Simulation summary

Formula, Symmetry, System, measured, Theory, Remark, Result
Co3PdNi4, C2/m, at 5 GPa, -, PET-OMat-S (machine-learned potential), -, volume per atom 11.1 Å^3/atom
MgTiPt2, P4/mmm, -, -, r²SCAN, -, average Bader volume of Mg 5.2 Å3; average Bader volume of Ti 9.4 Å3; average Bader volume of Pt 23.6 Å3
Ge2 Ta1 V1, No. 71, -, -, r²SCAN, -, magnetization M 0.00 μB per atom
FrBaTaS4, P21/m, -, -, r2SCAN+rVV10 shifted to the HSE06 gap, -, threshold energy for direct absorption of 1 per micrometer 3.67 eV; calculated blueshift of the absorption onset from the bandgap 0.10 eV; threshold energy for direct absorption of 10 per micrometer 4.04 eV; 589 nm absorption coefficient due to k-conserving transitions 0.00 per μm; ideal solar cell efficiency for a 0.5 μm thick absorber with direct absorption only 0.6 %
Au4 Mg2 Ni1, No. 139, -, -, r²SCAN, -, calculated band gap 0.00 eV
B1 Er1 Fe4, No. 191, -, -, r²SCAN, -, V_zz(B) -0.68 ×10²¹ V/m²; B quadrupolar asymmetry parameter η_Q 0.00; absolute value of the nuclear quadrupole coupling constant of boron 0.664 MHz; highest ν_NQR(B) 0.332 MHz
fluorite calcium fluoride, -, vacancy–yttrium defect pair (Va(Ca)–Y(Ca)), -, HSE, the host may rearrange around Y_Ca–v_Ca(+1); the host may rearrange around v_Ca(+1); a lower state of v_Ca(+1) may be missing, complex binding energy for Fermi level at the host's own trapped hole's level (positive means attraction) -0.35 eV
Cr3 Rh13, No. 38, at 16 gigapascals, -, mBEEF, -, magnetization M 0.30 μB per atom
amorphous Al25Hf12.5O62.5 (at.%), -, "arsenic replacing aluminum, average over sites, Fermi level at the valence band maximum, elemental references black arsenic and fcc aluminum", -, r²SCAN, the same calculation in HSE06 failed its lab check; a learned potential made the glass, formation energy in charge state +2 2.86 eV; formation energy in charge state +1 4.65 eV; formation energy in charge state 0 5.51 eV; formation energy in charge state -1 8.91 eV
Rh5 Sb5 Ta4, No. 82, -, -, r2SCAN shifted to the HSE06 gap, -, calculated blueshift of the absorption onset from the bandgap 0.56 eV; threshold energy for direct absorption of 10 per micrometer 2.29 eV; 589 nm absorption coefficient due to k-conserving transitions 0.44 per μm; ideal solar cell efficiency for a 0.5 μm thick absorber with direct absorption only 14.3 %
Ag2 Ge1 O6 Te1, No. 163, -, -, r²SCAN, -, V_zz(Ag) -2.10 ×10²¹ V/m²; Ag quadrupolar asymmetry parameter η_Q 0.00; V_zz(Ge) 1.18 ×10²¹ V/m²; Ge quadrupolar asymmetry parameter η_Q 0.00; absolute value of the nuclear quadrupole coupling constant of germanium 5.57 MHz; highest ν_NQR(Ge) 0.929 MHz
As1 Au5 Ti1, No. 123, -, -, PET-OMat-S (machine-learned potential), -, polycrystalline shear modulus in the Voigt-Reuss-Hill approximation 20.42 GPa; E_Hill 57.59 GPa; stiffness matrix element C11 121.7 GPa; stiffness matrix element C12 97.16 GPa; stiffness matrix element C13 95.07 GPa; stiffness matrix element C33 149.0 GPa
As1 Sb1 Se2 Te1, No. 160, cobalt replacing arsenic, -, r2SCAN+rVV10 with HSE06 band edges, -, acceptor ionization energy (-/0) 0.18 eV; E_CBM - E(-/0) 0.30 eV
Ge3 La2 Mg1 Rh4, No. 115, -, -, r²SCAN, -, heat of formation -0.89 eV/atom
Ti3Ir2Zn2, Cmmm, -, -, r²SCAN, -, bandgap calculated with spin–orbit coupling (SOC) 0.00 eV
Lu1 N6 W2 Y1, No. 15, -, -, RS-DDH, -, calculated band gap 3.24 eV
Ni1 Pt1, No. 12, "(20-1) slab, Ni-terminated, with Pt beneath", -, r²SCAN, -, Δz of surface Ni (positive away from the slab center) -0.22 Å
ordered Ga0.4Al0.6P, No. 8, -, -, r²SCAN, -, heat of formation -0.65 eV/atom
Sc2Mn2Co15, R-3m, -, -, r²SCAN, -, μ_0M_s 1.55 T; spin polarization at E_F -50 %
Cl6 K2 Pb1 Zn1, No. 148, -, -, r2SCAN+rVV10, -, E_hull 62 meV/atom; atomisation energy per atom 3.20 eV/atom; density 3.43 g/cm³; formation energy with SOC -1.723 eV/atom
Ba1 N2 Zr1, No. 129, barium on the zirconium site, -, HSE, -, E(2-/-) - E_VBM 1.42 eV; E_CBM - E(2-/-) 0.65 eV
PbSO3, P21/m, -, "refractive index 2.052 (at 589 nm, immersion liquids)", r²SCAN, -, electronic part of the relative permittivity (ε_el) 4.16; ionic dielectric constant 30.8; refractive index 2.04; birefringence 0.045; below-gap reflectance 0.117; electronic dipole polarizability 9.03 Å³ per formula unit
Mg2 Pb1 Sb4 Si1, No. 82, -, -, vdW-DF2, -, volume per atom 36.6 Å^3/atom
Ag1 Cs1 Te3 U1, No. 63, -, -, r2SCAN+rVV10, -, 5p orbital population per Cs atom (occupied states) 6.0; Cs 5p-band center vs. VBM (occupied states) -8.48 eV; 4d orbital population per Ag atom (occupied states) 9.8; Ag 4d-band center vs. VBM (occupied states) -4.14 eV; 6d orbital population per U atom (occupied states) 2.5; 5f orbital population per U atom (occupied states) 3.0
H9 Ra1 Re1, No. 194, -, -, r²SCAN, -, "n-type DOS effective mass 1.5 mₑ; effective density of states for electrons at room temperature 4.6e+19 per cm³; energy separation to the next conduction band 0.90 eV; hole mass 1.5 mₑ; m*_DOS,h 2.3 mₑ; effective density of states in the valence band at room temperature 8.9e+19 per cm³"
fresnoite-type (NH4)2V3O8, -, -, -, r2SCAN+U+rVV10, -, E_hull 35 meV/atom; density 2.46 g/cm³
Na2CrO4·4H2O, No. 14, -, Na2CrO4(H2O)4 (phase not stated): formation enthalpy -601.3 kcal/mol (298 K), r²SCAN, -, heat of formation -1.42 eV/atom
As4 Hf2 Ni1 Pd3 Ti1, No. 6, -, -, r²SCAN, -, 4d orbital population per Pd atom (occupied states) 9.2; band center ε_4d − E_F of occupied Pd states -3.96 eV; 4s orbital population per As atom (occupied states) 1.6; band center ε_4s − E_F of occupied As states -12.11 eV; 4p orbital population per As atom (occupied states) 3.8; band center ε_4p − E_F of occupied As states -4.26 eV
Ni5 Sb1 Zn2, No. 139, -, -, r²SCAN, -, lightness in the CIE L*a*b* color space 80; a* coordinate in CIELAB color space 0.00; CIE b* 14; C* value in CIELAB color space 14
calcium carbonate-IIIb, No. 2, conduction electrons, -, HSE06 + spin-orbit coupling, -, "S (600 K, doping 1e+18 cm⁻³) -735 μV K⁻¹; S (600 K, doping 1e+19 cm⁻³) -537 μV K⁻¹; S (600 K, doping 1e+20 cm⁻³) -339 μV K⁻¹; S (600 K, doping 1e+21 cm⁻³) -150 μV K⁻¹"
Sr2Ge2Bi, P4/mbm, -, -, r2SCAN+rVV10, -, absolute value of the nuclear quadrupole coupling constant of germanium 48.0 MHz; highest ν_NQR(Ge) 7.87 MHz; V_zz(Bi) -87.3 ×10²¹ V/m²; Bi quadrupolar asymmetry parameter η_Q 0.00; absolute value of the nuclear quadrupole coupling constant of bismuth 891 MHz; highest ν_NQR(Bi) 148 MHz
Ba1 Ge3 Zn4, No. 123, -, -, r²SCAN, -, bulk modulus B 65 GPa